{"formula": "LaO₇YZr₂", "sg": "Imma", "xc": "r²SCAN", "ΔEf [eV per atom]": -3.79}
{"formula": "BeCdGe₂P₄", "sg": "I-4", "xc": "HSE", "ΔEf [eV per atom]": -0.21}
{"formula": "In2Al2AsSb3", "sg": "Pmm2", "xc": "GGA-PBEsol", "ΔEf [eV per atom]": -0.13}
{"formula": "Al7Sb9", "sg": "R3m", "xc": "r²SCAN+rVV10", "ΔEf [eV per atom]": -0.10}
{"formula": "Li13Ni6Ge5O21F3", "sg": "Cm", "xc": "r²SCAN", "ΔEf [eV per atom]": -2.00}
{"formula": "VRu2Zn", "sg": "Fm-3m", "xc": "r²SCAN", "ΔEf [eV per atom]": -0.29}
{"formula": "TlMnFe2Cl8", "sg": "P1", "xc": "r²SCAN+U+rVV10", "ΔEf [eV per atom]": -1.21}
{"formula": "AsCaGa", "sg": "Cmcm", "xc": "r²SCAN", "ΔEf [eV per atom]": -0.96}
{"formula": "H₄PtYb", "sg": "Cmcm", "xc": "r²SCAN", "ΔEf [eV per atom]": -0.53}
{"formula": "Ag₂CuS₄Si", "sg": "I-4", "xc": "DFT-LDA", "ΔEf [eV per atom]": -0.42}
{"formula": "Ca2AgIn", "sg": "P4/mmm", "xc": "DFT-LDA", "ΔEf [eV per atom]": -0.42}
{"formula": "BeIBr", "sg": "Ima2", "xc": "r²SCAN+rVV10", "ΔEf [eV per atom]": -0.88}
{"formula": "IrPt₅W₂", "sg": "Amm2", "xc": "r²SCAN", "ΔEf [eV per atom]": -0.22}
{"formula": "AgGeNO", "sg": "Pmc2₁", "xc": "r²SCAN", "remark": "doubtful: two programs disagree under PBEsol", "ΔEf [eV per atom]": -0.52}
{"formula": "Ba2RhPdSn4", "sg": "Amm2", "xc": "r²SCAN", "ΔEf [eV per atom]": -0.72}
{"formula": "CoI₄K₂", "sg": "P2₁/m", "xc": "r²SCAN+U+rVV10", "ΔEf [eV per atom]": -1.09}
{"formula": "B₂K₄O₅", "sg": "C2/c", "xc": "r²SCAN", "ΔEf [eV per atom]": -2.24}
{"formula": "CuPt₉Sn₂", "sg": "P4/mmm", "xc": "r²SCAN", "ΔEf [eV per atom]": -0.28}
{"formula": "Br₈CrMg₃", "sg": "C2/m", "xc": "r²SCAN+U+rVV10", "ΔEf [eV per atom]": -1.51}
{"formula": "B₂CoIr₂Lu", "sg": "Cmmm", "xc": "r²SCAN", "ΔEf [eV per atom]": -0.67}
{"formula": "ZnZr3", "sg": "P63/mmc", "xc": "r²SCAN+SOC", "ΔEf [eV per atom]": -0.10}
{"formula": "PtSn", "sg": "P2₁3", "xc": "r²SCAN", "ΔEf [eV per atom]": -0.36, "lab value": "PtSn (P63/mmc): formation enthalpy -117 kJ/mol, or -0.607 eV per atom (at 298 K, by direct calorimetry)"}
{"formula": "cubic double perovskite Ba₂LuO₆Os", "xc": "r²SCAN", "ΔEf [eV per atom]": -2.78}
{"formula": "Cu2SiTe3", "sg": "Cc", "xc": "WC", "remark": "doubtful: it includes the strain energy of another functional's geometry", "ΔEf [eV per atom]": -0.05}
{"formula": "LiTlHgF4", "sg": "P21/m", "xc": "r²SCAN+rVV10", "ΔEf [eV per atom]": -2.13}
{"formula": "SrAu6In4", "sg": "P-6", "xc": "r²SCAN", "ΔEf [eV per atom]": -0.40}
{"formula": "As₆Y₅Zr", "sg": "C2/m", "xc": "r²SCAN", "ΔEf [eV per atom]": -1.73}
{"formula": "Mg3AlTe3Br3", "sg": "R3", "xc": "r²SCAN+rVV10", "ΔEf [eV per atom]": -1.07}
{"formula": "half-Heusler CoSbZr", "xc": "r²SCAN, corrected for spin-orbit coupling", "ΔEf [eV per atom]": -0.76}
{"formula": "BaHfS3", "sg": "P4/mbm", "xc": "r²SCAN", "ΔEf [eV per atom]": -2.13}
{"formula": "Cd31SiSe24S8", "sg": "Cm", "xc": "HSEsol", "ΔEf [eV per atom]": -0.69}
{"formula": "L12 HfAl3", "sg": "Pm-3m", "xc": "r²SCAN", "ΔEf [eV per atom]": -0.41, "lab value": "HfAl3 (I4/mmm): formation enthalpy -148 kJ/mol (at 300 K, by direct drop calorimetry)"}